First-principles data

Within r²SCAN linear response, Ba3FeOsO7 [I4mm] (transition: Néel) is found to have a Curie-Weiss temperature from linear response of -671 K, a magnon bandwidth from linear-response theory of 176 meV and a magnon velocity from linear response of 46.7 km/s.

In the lab, V2O5 (Pmmn) shows a formation enthalpy of -2.296 eV/atom (powder, 298 K, standard enthalpy quoted from the CRC Handbook). Within r²SCAN+U, rhombohedral divanadium pentoxide [R3, no. 146] is found to have a ΔH_f of -2.23 eV per atom.

Within PBEsol, monoclinic ordered Al0.5In0.5N [Cm, no. 8] is found to have an average nearest-neighbor distance around In (CN = 4) of 2.132 Å and an average nearest-neighbor distance around Al (CN = 4) of 1.932 Å.

As measured, AuIn2 (Fm-3m) has a = 6.51 Å (CaF2 type) and a density of 10.3 g/cm³. Within PBEsol, AuIn2 [Fm-3m] is found to have a lattice constant a of 6.533 Å, a D_calc of 10.16 g/cm^3 and a mean nearest-neighbor separation of 2.829 Å.

Within a calculation of effective masses (r²SCAN on HSE06's structure, without spin-orbit coupling), monoclinic YTh2TaO8 [P2/c, no. 13] is found to have a VB1–VB2 splitting at the VBM of 0.42 eV, a minimum interband spacing to the next-higher band over near-edge electron states of 0.00 eV, a minimum splitting between the top two valence bands near the VBM of 0.28 eV, an energy separation between the CBM and the opposite-spin conduction band edge of 0.00 eV and an energy separation between the VBM and the opposite-spin valence band edge of 0.00 eV.

Within r2SCAN, hexagonal TiAgGa2 [P-6m2, no. 187] is found to have a B_0 of 109 GPa.

Within r2SCAN, orthorhombic WReB8 [Pmmm, no. 47] is found to have a D_calc of 8.98 g/cm^3, an E_compound − E_competing phases of 150 meV per atom, an E_coh of 6.62 eV per atom and a DOS at the Fermi level of 0.14 per eV per atom.

Within PBEsol, tetragonal Hf2CuAl [P4/mmm, no. 123] is found to have a lowest q = 0 optical phonon frequency ν_opt (minus sign if imaginary) of 86.98 cm-1, an e-ph resistivity at room temperature (I ∥ ab) of 27.10 uOhm cm, a c-axis resistivity due to electron-phonon scattering at room temperature of 47.68 uOhm cm, an electron-phonon interaction constant lambda of 0.484 and an average distance an electron travels between collisions at room temperature of 5.166 nm.

Within PBE, cubic Cu2MgO4 [Fd-3m, no. 227] (compare: mixture) is found to have a volume per atom (PBE) of 10.65 Å³/atom, a ΔE_f (PBE) of -0.999 eV per atom and a largest local magnetic moment in PBE of 0.94 Bohr magnetons.

orthorhombic CdInBr3 [Pnma, no. 62] was studied in HSE06, where its computed electronic band gap equals 1.84 eV.

tetragonal ordered ZnSe0.5Te0.5 [P-4m2, no. 115] (uniaxially strained by +1% along [110]) was studied in PET-MAD-S 1.6+D3(BJ) (machine-learned potential), where its lowest q = 0 optical phonon frequency ν_opt (minus sign if imaginary) equals 67.21 cm-1.

rutile-type chromium(IV) oxide (double counting: following, kelvin: 600) was studied in PBEsol+DMFT at 600 K, paramagnetic, where its computed energy gap of the paramagnetic state from dynamical mean-field theory equals 0.0 eV, its largest PM-state long-lived site magnetic moment along one axis calculated with DMFT equals 1.9 Bohr magnetons and its maximum root-mean-square z component of the instantaneous local moment in DMFT equals 2.37 Bohr magnetons.